We ran hybrid DFT (HSE06) on Sn4Cu3Co (P-3m1) and found that its volume is 18.2 Å³/atom. Measurements on C10H16O5 (P1) find a volume of 8.60 Å³/atom (200 K, diffraction). When C10H16O5 (P1) is calculated with r2SCAN+rVV10, the volume is 8.0 Å³/atom. When CaYPd4 (F-43m) is calculated with DFT (r2SCAN), the volume is 18.7 Å³/atom. When Ti2WTa3C6 (P-3m1) (under uniaxial strain of +1% in the [11-20] direction) is calculated with hybrid DFT (HSE06), the volume is 10.6 Å³/atom. We ran SevenNet-l3i5 (machine-learned potential) on K3TeO3F3 (R3) and found that its volume is 18.1 Å³/atom. When unstrained VBiO4 (I41/amd) is measured, the volume is 14.63 Å³/atom (diffraction). We ran vdW-DF-cx on zircon-type VBiO4 (+1.5% isotropic strain within the (001) plane) and found that its volume is 15.0 Å³/atom. We ran DFT-PBEsol on Ni2Zr2TiHfSi6 (Cm) and found that its volume is 15.3 Å³/atom. We ran MACE-MPA-0 (machine-learned potential) on Cd2MgCaBa2Sb2As2 (Cm) and found that its volume is 30.2 Å³/atom. When W2SmCsO8 (P-3m1) is calculated with DFT (r2SCAN), the volume is 22.1 Å³/atom. We ran DFT-PBEsol on CaNi2PdZn2 (P-3m1) and found that its volume is 15.6 Å³/atom. When RhMgSrBa (R3m) is calculated with r2SCAN+rVV10, the volume is 36.3 Å³/atom. We ran SevenNet-0 (machine-learned potential) on CuSrLiF6 (P312) and found that its volume is 13.7 Å³/atom. We ran r2SCAN+rVV10 on YCs6S4 (P6_3mc) and found that its volume is 40.8 Å³/atom. In experiments on NiLa2O4 (I4/mmm), the volume is 13.52 Å³/atom (diffraction). We ran DFT-PBEsol on high-temperature tetragonal NiLa2O4 (remark: not the ground state; doubtful) and found that its volume is 12.9 Å³/atom. We ran DFT (r2SCAN) on YMn5Al7 (Cm) and found that its volume is 15.6 Å³/atom. We ran EAM (force field) on Ni5Co (P4/mmm) and found that its volume is 10.9 Å³/atom. When Ir2Mg2Sr (I4/mmm) is calculated with DFT (r2SCAN), the volume is 21.1 Å³/atom. When SnPtMg (P6_3mc) is calculated with DFT (r2SCAN), the volume is 20.0 Å³/atom. When Zn3Ce (Cmcm) is calculated with DFT (r2SCAN), the volume is 19.2 Å³/atom. When RuBiO4 (Cmcm) is calculated with hybrid DFT (HSE06), the volume is 12.9 Å³/atom. When Ga2CaBa (Cmcm) is calculated with DFT (r2SCAN), the volume is 34.7 Å³/atom. When Pu2K3O5F2 (I4/mmm) is calculated with DFT (r2SCAN), the volume is 17.1 Å³/atom. When chalcopyrite SnZnSb2 (+2.4% isotropic strain within the (001) plane) is calculated with DFT (LDA), the volume is 30.8 Å³/atom. Experiment gives RuO2 (P42/mnm) a volume of 10.45 Å³/atom (diffraction). When RuO2 (I4_1/amd) is calculated with DFT (r2SCAN), the volume is 12.0 Å³/atom.